Calculated properties

CuAu4Sn (Pmmm) | DFT (r2SCAN) | resistivity times mean free path along worst axis: 12.9 ×10⁻¹⁶ Ω m²
Hf-Mn-Al compound Hf2Mn2Al (P4/mbm) | r²SCAN + spin-orbit coupling | orbital moments (spins along a, Mn): -0.012 μB
hafnium zirconium platinum antimonide (HfZr2Pt4Sb4) (I-42m) | DFT (r2SCAN) | highest phonon frequency: 231 cm-1 | mean phonon frequency: 141 cm-1 | Debye temperature of the mean phonon frequency: 270 K | widest phonon gap: 10 cm-1 | zero point energy: 26.2 meV/atom | isochoric specific heat at 298 K: 0.161 J/(g K)
K2VCl6 (Pnnm) | r²SCAN+U+rVV10 shifted to the HSE06 gap | theoretical onset above band gap: 0.38 eV | onset of direct absorption at 10 per μm: 3.11 eV | direct absorption at 589 nm: 0.00 per μm | efficiency of an ideal solar cell 0.5 μm thick by direct absorption: 7.0 %
α-quartz SiO2, Mg_{Si}-Li_{i} complex | DFT (r2SCAN) | transition level above valence band (+1/0): 0.31 eV | transition level above valence band (0/-1): 1.33 eV
calcium magnesium phosphide (CaMg5P4) (P-3m1), +2.4% isotropic strain within the (0001) plane | hybrid DFT (HSE06) | volume: 21.1 Å³ per atom
C16H11BrI2Te (P-1) | r²SCAN+rVV10 | electrons per atom (filled shells, C 2p): 3.1 | electrons per atom (filled shells, H 1s): 0.7 | band centre from the valence band top (filled shells, H 1s): -5.90 eV | electrons per atom (filled shells, Te 5s): 1.7 | band centre from the valence band top (filled shells, Te 5s): -11.02 eV | electrons per atom (filled shells, Te 5p): 3.2
strontium cerium oxide (Sr2CeO4) (Pbam) | GW (G0W0 from r²SCAN) | quasiparticle weight at valence top: 0.73 | quasiparticle weight at conduction bottom: 0.60
KIBr2 (R-3m) | hybrid DFT (HSE06) | lattice constant a: 5.317 Å | lattice constant c: 24.56 Å | density: 2.700 g/cm³ | mean distance to the nearest neighbour: 2.871 Å
demicheleite-(Cl) (BiSCl) (Pnma), on the r2SCAN+rVV10 structure | HLE17 | theoretical band gap: 2.42 eV; vs lab value: band gap = 1.89 eV (experimental value quoted from Springer Materials)
Mg2SrBa3Si4O14 (Cm), evaluated at temperature T = 600 K | DFT (r2SCAN) | lattice thermal conductivity (a): 2.0 W/(m K) | lattice thermal conductivity (b): 2.0 W/(m K) | lattice thermal conductivity (c): 1.2 W/(m K)
ordered Mg0.5Zn0.5Se (R-3m) | SG4 | lowest optical phonon at the zone centre (negative if imaginary): 64.55 cm⁻¹
Ca2MgPd4Sn3 (P-4m2) | DFT (r2SCAN) | nearest neighbours (Pd–Sn): 2.60 Å | nearest neighbours (Mg–Pd): 2.68 Å | nearest neighbours (Ca–Sn): 3.38 Å
ErMoO4F (P21/c), interstitial H | r²SCAN with HSE06 band edges (remark: 4f levels left out) | transition level above valence band (+1/0): 3.81 eV | transition level below conduction band (+1/0): 1.43 eV
RbHS3 (P21) | BSE on r²SCAN | linear dichroism of the S K edge: 0.48 Mb | depth of the S K edge's first peak under the conduction band by the Bethe-Salpeter equation: 2.7 eV
hafnium ruthenium rhodium germanide (HfRuRhGe) (I-4m2) | DFT (r2SCAN) | plasma frequency: 4.76 eV | rms Fermi velocity: 7.29 ×10⁵ m/s | resistivity times mean free path: 16.0 ×10⁻¹⁶ Ω m² | lowest plasma frequency: 1.91 eV | highest plasma frequency: 7.78 eV | resistivity times mean free path along best axis: 5.94 ×10⁻¹⁶ Ω m²
strontium hafnium oxide (Sr2Hf3O8) (C2/m) | DFT (r2SCAN) | electron effective mass: 1.20 electron masses
VTeS (R-3m) | r²SCAN+rVV10 | theoretical band gap with spin-orbit coupling: 0.00 eV
KAsOF4 (P21/c), (001) surface, ending in 2 F over KF, from the bulk band edges | hybrid DFT (HSE06) | surface ionization energy: 8.62 eV
neodymium palladium sulfide (NdPd3S4) (Pm-3n) | DFT (r2SCAN) | mean Bader basin volume (Nd): 17.7 Å³ | mean Bader basin volume (Pd): 18.5 Å³ | mean Bader basin volume (S): 19.9 Å³
non-crystalline ZrO2, Te_{Zr}, avg. over sites | hybrid DFT (HSE06) (remark: this method failed its lab check; a learned potential made the glass) | transition level above valence band (+2/0): 2.18 eV | transition level below conduction band (+2/0): 3.03 eV
tungsten selenide (WSe2) (P-6m2), conduction electrons | HSE06 + spin-orbit coupling | Seebeck coefficient at 300 K (doping 1e+18 per cm³): -536 μV/K | Seebeck coefficient at 300 K (doping 1e+19 per cm³): -341 μV/K | Seebeck coefficient at 300 K (doping 1e+20 per cm³): -169 μV/K | Seebeck coefficient at 300 K (doping 1e+21 per cm³): -64 μV/K
NaH(100) covered by BaSnO3(100) | r²SCAN+rVV10 | work of separation: 1.50 J/m² | shortest distance across: 1.77 Å | interface dipole: -0.04 eV
BaMnSe2O8 (R-3) | r²SCAN+U and HSE06 | strongest infrared line: 850 cm-1 | strongest infrared line's intensity: 1982 km/mol | total infrared intensity: 5012 km/mol | highest polar longitudinal frequency: 911 cm-1